1. Sr₂NbO₄ in I4/mmm, +2% uniaxial strain along [110]: GGA-PBEsol (remark: without LO-TO splitting) highest-frequency Γ mode without LO–TO splitting 621 cm-1
2. LaSbO₃ in P2₁/m: r²SCAN+rVV10 EFG Vzz (La) 19.9 ×10²¹ V/m², La quadrupolar asymmetry parameter ηQ 0.73, magnitude of CQ(La) 99.2 MHz, highest NQR transition frequency for La 20.0 MHz, EFG Vzz (Sb) -36.2 ×10²¹ V/m², Sb quadrupolar asymmetry parameter ηQ 0.06
3. Hg2Cd3S5 in R3m, on the lattice of Hg2Zn3S5: HSEsol computed Eg 1.43 eV
4. La₂TiN₃ in C2/c: r²SCAN average net Bader charge per La atom 1.72 e, average net Bader charge per Ti atom 1.82 e, average net Bader charge per N atom -1.75 e
5. Sc₁₁Ag₄Zn₉ in Cmmm: r²SCAN shortest Ag–Zn bond length 2.65 angstrom, shortest Sc–Ag bond length 2.84 angstrom, shortest Sc–Zn bond length 2.88 angstrom
6. I-42d CuGaS2(110) on I-42d CuAlS2(110): r²SCAN+rVV10 work of separation 1.49 J/m², shortest distance across the interface 2.26 angstrom, interfacial dipole -0.0677 eV
7. alpha-germanium telluride in R3m, Sc incorporated on the Ge sublattice: DD-RSH-CAM (remark: further charges may be stable) E(1+/0) - E_VBM 0.56 eV, E_CBM - E(1+/0) 0.00 eV
8. Rb₄AgNp₃O₁₂ in Im3̄m: r²SCAN shifted to the HSE06 gap direct-transition absorption coefficient α(589 nm) 0.00 per μm, ideal solar conversion efficiency of a 0.5 micron thick PV cell without phonon-assisted absorption 1.9 %
9. Y₃Zn₂Si₃ in Cmcm: r²SCAN EFG Vzz (Zn) 1.21 ×10²¹ V/m², Zn quadrupolar asymmetry parameter ηQ 0.68, magnitude of CQ(Zn) 3.56 MHz, highest NQR transition frequency for Zn 0.992 MHz
10. CdAl₄Sb₄S in R3m, N incorporated on the S sublattice: r²SCAN+rVV10 with HSE06 band edges E(0/1−) - E_VBM 0.05 eV, E_CBM - E(0/1−) 1.29 eV
11. Ca3Au4Zn4 in Immm: r²SCAN E_f -0.59 eV per atom
12. La₄Co₂Pd in I4̄2d: r²SCAN shortest La–Co bond length 2.57 angstrom, shortest La–Pd bond length 2.94 angstrom
13. SrPt2B in P6222: r²SCAN lightness (L*) 74, redness (a*) 3, b* 1, chroma in the CIE L*a*b* colour space 3
14. alumotantite (aluminum tantalate): r²SCAN atomic volume 10.0 Å^3/atom; vs experiment: volume = 10.06 Å³/atom (diffraction)
15. YGaTe₂ in P2₁/m: a fit to the RPA's screening (on r²SCAN's bands) inverse screening length μ 1.24 Å⁻¹
16. wurtzite indium nitride, +1.5% shear strain between [1-100] and [0001]: r²SCAN strain energy 0.551 meV per atom, tangential stress 0.760 GPa